crystal, space group, case, theory, remark, result, experiment
Co2AuCu, No. 123, -, PET-OMat-S (machine-learned potential), -, G_Hill 56.86 GPa; E_VRH 153.2 GPa; elastic stiffness c11 214.0 GPa; elastic stiffness c12 163.2 GPa; elastic stiffness c13 136.9 GPa; elastic stiffness c33 208.3 GPa, -
rhombohedral Ni3Se2(10-11) on orthorhombic P(010), -, -, r2SCAN+rVV10, this method failed a lab check: work of separation, work of separation W_sep 0.622 J m⁻², -
Mg3SeS2, Immm, at 600 K, r2SCAN, -, median mean free path of heat-carrying phonons 17 nm; median group speed of heat-conducting phonon modes 3.7 km s⁻¹; median τ of heat-carrying phonons 4.2 ps, -
BaCaFeN2, No. 12, -, r2SCAN, -, ρ_calc 4.41 g/cm3; formation energy with respect to competing phases 35 meV/atom; E_coh 4.43 eV per atom, -
Mg3Si6P8, No. 212, "O_P, 24e site (0.11, 0.14, 0.38)", r2SCAN with HSE06 band edges, -, full width at half maximum of the emission band at 300 K for hole capture at charge -1 0.49 eV, -
RbSb2Se4, P-1, electrons, HSE06 + SOC, -, absolute Seebeck coefficient S(T = 300 K) at doping level N = 1e+18 cm⁻³ -517 μV/K; absolute Seebeck coefficient S(T = 300 K) at doping level N = 1e+19 cm⁻³ -321 μV/K; absolute Seebeck coefficient S(T = 300 K) at doping level N = 1e+20 cm⁻³ -141 μV/K; absolute Seebeck coefficient S(T = 300 K) at doping level N = 1e+21 cm⁻³ -47 μV/K, -
NiPd5P (100), No. 123, -, r2SCAN, -, E_surf 1.55 J m⁻², -
Co3GaC, No. 221, "V_C^×, carbon chemical potential at its upper limit", r2SCAN, -, formation energy 0.08 eV, -
Cu2Ga2Te3Se, C2, holes, HSE06 + SOC, -, absolute Seebeck coefficient S(T = 600 K) at doping level N = 1e+18 cm⁻³ 546 μV/K; absolute Seebeck coefficient S(T = 600 K) at doping level N = 1e+19 cm⁻³ 350 μV/K; absolute Seebeck coefficient S(T = 600 K) at doping level N = 1e+20 cm⁻³ 172 μV/K; absolute Seebeck coefficient S(T = 600 K) at doping level N = 1e+21 cm⁻³ 66 μV/K, -
Co21PdAl17Te2, No. 156, -, r2SCAN, the magnetic order is undecided, site magnetic moment (max.) 2.21 μ_B; magnetization 0.25 T; magnitude of the spin polarisation of the Fermi-level density of states 25 %; energy by which FM order is favored over the best competing order 0.0 meV per magnetic atom, -
Sc2HfIr3, No. 65, -, r2SCAN, -, principal component of the electric field gradient at the scandium site -0.93 ×10²¹ V/m²; ηQ(Sc) 0.31; abs(CQ) for Sc 4.97 MHz; frequency of the uppermost Sc NQR line 1.05 MHz, -
fluorite-type strontium chloride, No. 225, -, r2SCAN, -, cell volume per atom 28.5 Å³/atom, volume 28.23 Å³/atom (diffraction)
Y4Ga2O9, No. 14, -, r2SCAN, -, per-atom electron population of the occupied Y(4d) states 1.1; occupied Y 4d band center relative to the valence band maximum -2.14 eV; per-atom electron population of the occupied Ga(4s) states 0.5; occupied Ga 4s band center relative to the valence band maximum -5.07 eV; per-atom electron population of the occupied Ga(4p) states 0.8; occupied Ga 4p band center relative to the valence band maximum -2.92 eV, -
Ti2Ni5Ir, No. 55, -, r2SCAN, -, total spin moment (SOC included) 0.32 μB per formula unit, -
cobalt antimony sulfide, No. 29, -, r2SCAN, -, per-atom electron population of the occupied Co(3d) states 7.9; occupied Co 3d band center relative to the valence band maximum -1.39 eV; per-atom electron population of the occupied Sb(5s) states 1.7; occupied Sb 5s band center relative to the valence band maximum -9.07 eV; per-atom electron population of the occupied Sb(5p) states 3.1; occupied Sb 5p band center relative to the valence band maximum -3.47 eV, -
Sc4MnRuIn2, No. 123, -, r2SCAN, -, net magnetic moment μ 0.00 μB/atom, -
Ba4LaRu3O12, No. 12, -, r2SCAN, -, net magnetic moment μ 0.00 μB/atom, -
Ti2NbWO8, No. 10, -, r2SCAN+U, -, E_form -2.85 eV per atom, -
CdAl4As4Se, No. 160, "Sm_Cd, in the growth limit that most favours this defect", r2SCAN with HSE06 band edges, further charges may be stable, formation energy with the Fermi level at midgap 1.67 eV, -
Mg2ZnN2, No. 139, "N_Zn, chemical potentials set by the host's decomposition products", r2SCAN with HSE06 band edges, further charges may be stable, defect formation energy at the valence band maximum (q = +3) 0.26 eV; defect formation energy at the valence band maximum (q = +2) 0.73 eV; defect formation energy at the valence band maximum (q = +1) 1.05 eV, -
Hf2FeCu, Fm-3m, -, AM05, without LO-TO splitting, top zone-centre optical mode 180 cm-1, -
LaYPd3, No. 63, -, r2SCAN, -, imaginary dielectric function ε2 (interband only) at 3 eV 14; imaginary dielectric function ε2 (interband only) at 5 eV 6.4, -
La4Ge2N, No. 64, -, r2SCAN, -, imaginary dielectric function ε2 (interband only) at 0.5 eV 13; imaginary dielectric function ε2 (interband only) at 0.75 eV 11; imaginary dielectric function ε2 (interband only) at 1 eV 15; imaginary dielectric function ε2 (interband only) at 1.25 eV 15; imaginary dielectric function ε2 (interband only) at 1.5 eV 15; imaginary dielectric function ε2 (interband only) at 2 eV 13, -
ZnPtF6, No. 148, -, PBEsol, -, incompressibility 37 GPa, -
Zr3SSeTe4, No. 156, -, rev-vdW-DF2, -, cell volume per atom 28.6 Å³/atom, -
MgHgZn2Te4, No. 115, constrained to the CdHgZn2Te4 lattice, PBEsol, -, lowest zone-centre optic mode frequency (negative when imaginary) 28.06 cm-1, -
NiIr2Se4, No. 227, -, r2SCAN, -, real part of the relative permittivity at 633 nm 7.6; absorptive part ε2 of the complex permittivity for 633 nm light 13, -
romarchite (tin monoxide), -, V_Sn-V_O complex, r2SCAN, -, lowest energy found relative to the nearest-neighbour configuration for defects 4.24 Å apart in charge state 0 0.75 eV; lowest energy found relative to the nearest-neighbour configuration for defects 4.41 Å apart in charge state 0 0.24 eV, -
Ca5Ag4Sn, No. 123, -, r2SCAN, -, imaginary dielectric function ε2 (interband only) at 0.5 eV 53; imaginary dielectric function ε2 (interband only) at 0.75 eV 18; imaginary dielectric function ε2 (interband only) at 1 eV 15; imaginary dielectric function ε2 (interband only) at 1.25 eV 14; imaginary dielectric function ε2 (interband only) at 1.5 eV 9.9; imaginary dielectric function ε2 (interband only) at 2 eV 6.0, -
Ti2MoAl, No. 123, -, PET-OMat-S (machine-learned potential), without LO-TO splitting, top zone-centre optical mode 302 cm-1, -
Na3PtH4, No. 63, -, HSE06, -, calculated Eg 0.00 eV, -
Ba3Al3N5, No. 2, -, r2SCAN, -, E_hull 42 meV/atom; E_coh 4.89 eV per atom; ρ_calc 5.24 g/cm3, -